Comparing methods with experiment: static dielectric constant

xenotime YPO4: measured: 8.1 (xenotime, natural mineral) | calculated: HSE06 8.6; r2SCAN0 8; PBE 9.485; r2SCAN 8.59; PBEsol 9
Bi2Ge3O9 (P63/m): measured: 9.7 (polycrystal, microwave dielectric measurement) | calculated: r2SCAN 10.75
scheelite-type NaIO4 (I41/a): measured: 6.3 (scheelite structure, polycrystal, 298 K) | calculated: r2SCANh 7.9; HSE06 8.49; PBE 9.287; revPBE 13.8; r2SCAN 8.1; r2SCAN0 7.69; PBE0 8.43; LDA 10.2
perovskite KTaO3: measured: 239 (cubic, 300 K); 238 (single crystal, 297 K, at 3 GHz); 240 (cubic perovskite, single crystal, 298 K); 242 (298 K, at 200 kHz) | calculated: PBEsol 472.4; r2SCAN+D3(BJ) 529; r2SCAN 404; LDA 126.7
zinc-blende ZnSe (F-43m): measured: 8.7; 9.1 (cubic, 300 K); 9.2 (300 K) | calculated: RPBE 11.1; LDA 10.1; HSE06 9.2; PBE+D3(BJ) 10.15; PBE0 9.12; revPBE+D3 9.75; r2SCAN 9.47; PBEsol 10.3
Cs2CO3 (P21/c): measured: 6.53 (291 K, at 200 kHz) | calculated: r2SCAN 8.67
monoclinic perovskite BiMnO3 (C2/c): measured: 30 (monoclinic perovskite, ceramic, dielectric spectroscopy with THz and IR spectra); 18.5 (monoclinic distorted perovskite, single crystal, 300 K, infrared reflectivity) | calculated: BLYP 48.6; r2SCAN+U and PBEsol+U 41.5; r2SCAN+U, with PBEsol+U's ε∞ 41.5; PBE+U 42.3
K3PO4 (Pnma): measured: 7.75 (298 K, at 2 MHz); 7.8 (at 2 MHz) | calculated: r2SCAN 6.29
tetragonal SmVO4 (I41/amd): measured: 11.7 (polycrystal, 96% dense, microwave dielectric measurement) | calculated: r2SCAN 10.7
h-BN: measured: 4.15 (hexagonal, ceramic, 298 K, hot-pressed, field parallel to pressing direction, 100 Hz to 100 MHz); 4 (hexagonal, ceramic, 298 K, at 1 MHz); 4.1 (hexagonal, ceramic) | calculated: r2SCAN and r2SCAN+rVV10 5.23; r2SCAN+rVV10 5.3; r2SCAN+D4 5.2
double perovskite Ba2EuSbO6: measured: 16.3 (at 1 MHz) | calculated: PBE0 22.9; HSE06 23.2; B3LYP 24.1
green phase BaGd2CuO5: measured: 16 (at 11.05 GHz) | calculated: BLYP 28.2; HSE06+D3 17.9; LDA 23.5; revPBE+D3 23.1; PBE 26; PBE+D3 23.4; revPBE 28.4; B3LYP 22.3